DFT results

r²SCAN with HSE06 band edges gives a vacant F site (VF) in F4 In1 Sc1 (C2/c) (site 8f at 0.11 0.1 0.94, in the growth that favours it most) (remark: further charges may be stable) a defect formation energy with EF halfway between the VBM and CBM of 1.81 eV.
r²SCAN predicts that Ni3 Ta1 (Pm-3n) has a cell volume per atom of 12.2 Å³/atom. As measured, Ni3 Ta1 (Pmmn) has a volume of 12.22 Å³/atom (diffraction).
AK13 gives Cd2 Mg4 O1 S1 Te4 (C2) an average electron effective mass of 0.33 m_e.
r²SCAN gives Fe2Co2Ni2GaAl (P-4m2) a second-order elastic constant C11 of 337 GPa, a second-order elastic constant C12 of 51.1 GPa, a second-order elastic constant C13 of 156 GPa, a second-order elastic constant C33 of 233 GPa, a second-order elastic constant C44 of 144 GPa and a second-order elastic constant C66 of 40.4 GPa.
r²SCAN+D3(BJ) gives ZnHgTi2O6 (R3) (+1.2% uniaxial strain along [0001]) an average high-frequency dielectric constant of 5.816, a direction-averaged n(0) of 2.412 and a linear birefringence (e-ray index minus o-ray index) of -0.176.
r²SCAN+rVV10 predicts that the (20-1) surface of C10H14N2O8P2Zn2 (P21/c) (outermost layer H (out of C2H), subsurface O (out of CH2O2), H (out of HNO), P (out of CP), HO (out of ZnCH3O), ZnCH2 (out of ZnCH3O), C (out of CP), NO (out of HNO), CH2O (out of CH2O2), C2H, 2 C (out of C2H) and CH2O2, from the bulk band edges) has a surface electron affinity χ of 3.82 eV.
r²SCAN+U predicts that manganese uranate (Imma) has a K0 of 93 GPa.
r²SCAN+U predicts that Co1 In1 O5 Sr2 (Cmc21) (at 300 K) has a median mean free path of heat carriers of 14 nm, a median group velocity of heat-carrying phonons of 2.5 km/s and a median heat-carrier lifetime of 5.4 ps.